rhombohedral Mn₂CrHf₂N₅ (No. 160) by r²SCAN+rVV10 => mass per unit volume 9.01 g/cm³, E_coh per atom 6.05 eV atom⁻¹
hexagonal BN (No. 187), +3% biaxial strain in the (0001) plane, other dimensions held by rev-vdW-DF2 (remark: without LO-TO splitting) => maximum zone-center phonon frequency (no LO-TO splitting) 1187 1/cm [experiment: unstrained BN (hexagonal, P63/mmc): highest zone-centre phonon 1370 cm⁻¹ (Lorentz oscillator parameters from literature infrared data)]
cubic perovskite CsHgF₃, at 5 GPa by DFT (PBEsol) => electron effective mass 0.32 m_e
fcc Ir, at 2.5 GPa by MEAM (force field) => cell volume per atom 14.1 Å³ per atom [experiment: Ir (Fm-3m) at ambient pressure: volume 14.15 Å³/atom (diffraction)]